CuMg$_{2}$IrO$_{6}$ [#14] was studied in r²SCAN, where its mean spins with what they induce (Cu) equals 0.57 μB and its mean spins with what they induce (Ir) equals 2.39 μB.
CaFeO(AsO4) [P212121] was studied in r²SCAN+U, where its electrons per atom (filled shells, O 2p) equals 5.1 and its band centre from the valence band top (filled shells, O 2p) equals -3.20 eV.
Within r²SCAN+rVV10, Cr$_{2}$AlC MAX phase [#194] is found to have an energy of formation of -0.14 eV per atom.
PdPb2 [I4/mcm] was studied in revTPSS, where its lattice constant a equals 6.898 Å and its lattice constant c equals 5.781 Å. When it is measured, a = 6.859, c = 5.838 Å.
Within r²SCAN, Cu$_{2}$Co$_{3}$O$_{5}$ [#156] is found to have a gain of a spin spiral over the lowest collinear order of 1.3 meV per magnetic atom, a twist of the spin spiral of 843 ° per nm, a period of the spin spiral of 4 Å and an angle from collinear of the spiral's nearest spins that turn of 60 °.
KLi$_{2}$PS$_{4}$ [#121] was studied in r²SCAN, where its quadrupole coupling size (S) equals 32.8 MHz and its highest NQR line (S) equals 16.5 MHz.
Within r²SCAN with HSE06 band edges, interstitial Er in Er2Ge2O7 [P41212] (remark: 4f levels left out) is found to have a transition level above valence band (+3/+1) of 3.45 eV and a transition level below conduction band (+3/+1) of 2.32 eV.
A random alloy of B0.967Ir0.033As [F-43m] was studied in r²SCAN, where its energy of formation equals -0.06 eV per atom.
Within r²SCAN, AgGaOS [#14] is found to have an energy above hull of 103 meV/atom, a cohesive energy of 3.89 eV/atom and a density of 5.11 g/cm³.
Within r²SCAN, Pb4Mg2Se5Te [P-3m1] (+2.4% biaxial strain in the (11-20) plane, other dimensions held) is found to have a hole mass (harmonic mean over directions) of 0.200 m_e, an energy relative to the unstrained cell of 11.45 meV/atom and a mean in-plane stress, positive in tension of 2.612 GPa.
NbRhCo$_{2}$Ni$_{2}$ [#44] was studied in PET-OMat-S (machine-learned potential), where its bulk modulus equals 206 GPa.
In$_{3}$Ga$_{2}$Bi$_{4}$ [#12] was studied in r²SCAN+rVV10, where its states at the Fermi level per eV per atom of its element (In 5s) equals 0.13, its states at the Fermi level per eV per atom of its element (In 5p) equals 0.26, its states at the Fermi level per eV per atom of its element (Ga 4s) equals 0.13, its states at the Fermi level per eV per atom of its element (Ga 4p) equals 0.20, its states at the Fermi level per eV per atom of its element (Bi 6s) equals 0.036 and its states at the Fermi level per eV per atom of its element (Bi 6p) equals 0.45.
A W-on-Mn substitution in CrMnFeGa [#216] (1 in every 8 substituted) was studied in PBEsol, where its substitution energy equals 1.52 eV.
Within PBEsol, YCu$_{2}$Si$_{2}$ [#139] is found to have an energy of formation of -0.67 eV per atom.
Within r²SCAN, ordered Hf$_{0.75}$Zr$_{0.25}$N [#221] is found to have a volume of 11.7 Å³ per atom.
LiLa$_{4}$CuO$_{8}$ [#65] was studied in GW (G₀W₀@r²SCAN), where its calculated least direct gap equals 2.79 eV, its quasiparticle weight at valence top equals 0.73, its quasiparticle weight at conduction bottom equals 0.72, its calculated band gap with spin-orbit coupling equals 2.67 eV and its calculated least direct gap with spin-orbit coupling equals 2.79 eV.
Li on Nd's site in LiTlNd2Mo4O16 [C2/c] was studied in r²SCAN with HSE06 band edges (remark: further charges may be stable; 4f levels left out), where its transition level above valence band (-1/-2) equals 1.17 eV and its transition level below conduction band (-1/-2) equals 2.64 eV.
LaNiSn$_{3}$ [#107] was studied in r²SCAN, where its mean Bader charge (La) equals 1.46 e, its mean Bader charge (Ni) equals -0.58 e and its mean Bader charge (Sn) equals -0.30 e.
Holes in NaBaPdH3 [P63/mmc] was studied in r²SCAN + spin-orbit coupling, where its highest power factor over relaxation time (300 K) equals 12 ×10¹⁰ W/(m K² s), its highest power factor over relaxation time (600 K) equals 25 ×10¹⁰ W/(m K² s) and its highest power factor over relaxation time (900 K) equals 32 ×10¹⁰ W/(m K² s).
Within MACE-MPA-0+D3(BJ) (machine-learned potential), Ti$_{2}$Sn$_{3}$S$_{10}$ [#164] is found to have a lowest optical phonon at the zone centre (negative if imaginary) of 18.71 cm⁻¹.
Within r²SCAN+rVV10, BaGdAgSeS$_{2}$ [#63] is found to have a calculated least direct gap of 2.02 eV.
TiFeNiSn [#216] was studied in r²SCAN, where its interband ε2 (0.5 eV) equals 47, its interband ε2 (0.75 eV) equals 37, its interband ε2 (1 eV) equals 23, its interband ε2 (1.25 eV) equals 19, its interband ε2 (1.5 eV) equals 18 and its interband ε2 (2 eV) equals 19.
Within r²SCAN shifted to the HSE06 gap, Na$_{2}$MgZn$_{2}$Se$_{4}$ [#12] is found to have a refractive index at long wavelengths of 2.31, an electronic permittivity of 5.34, a refractive index at 589 nm of 2.45, a birefringence at long wavelengths of 0.072, a birefringence at 589 nm of 0.100 and an onset of direct absorption at 1 per μm of 2.73 eV.
Sr$_{4}$RhO$_{6}$ [#167] was studied in r²SCAN, where its volume equals 14.7 Å³ per atom.
WZn$_{7}$ [#225] was studied in r²SCAN, where its nearest neighbours (W–Zn) equals 2.72 Å and its nearest neighbours (Zn–Zn) equals 2.72 Å.
Within r²SCAN, TaBeB [#109] is found to have a root-mean-square Fermi velocity of 6.58 10⁵ m/s, a plasma frequency along a of 2.23 eV, a plasma frequency along b of 2.23 eV and a plasma frequency along c of 2.08 eV.
A Se self-interstitial in In$_{2}$GeSe [#122] (under the most favorable growth conditions for the defect) was studied in r²SCAN+rVV10 with HSE06 band edges (remark: further charges may be stable), where its formation energy with Fermi level at valence band top (charge 0) equals 2.04 eV.
HfCoRhAl [#216] was studied in r²SCAN, where its elastic constant (C11) equals 279 GPa, its elastic constant (C12) equals 135 GPa and its elastic constant (C44) equals 105 GPa.
Within r²SCAN+U, Ba5Mo2O10 [Cc] is found to have a hole mass (along a) of 12 m_e and a hole mass (along b) of 18 m_e.
Ba$_{3}$Sc(CO$_{3}$)F$_{7}$ [#63] was studied in r²SCAN, where its calculated band gap equals 5.61 eV.
Within BEEF-vdW, Y$_{2}$CoNi$_{4}$Ge$_{3}$ [#115] is found to have a density of states within about 0.4 eV of the Fermi level of 0.805 states/eV per atom, a spin polarisation near the Fermi level of -19.58 % and a largest spin moment on one atom of 1.655 μB.
Within r²SCAN+rVV10, Si(SO$_{4}$)$_{2}$ [#12] (T = 300 K) is found to have a lattice thermal conductivity (a) of 1.4 W/(m K), a lattice thermal conductivity (b) of 0.75 W/(m K) and a lattice thermal conductivity (c) of 18 W/(m K).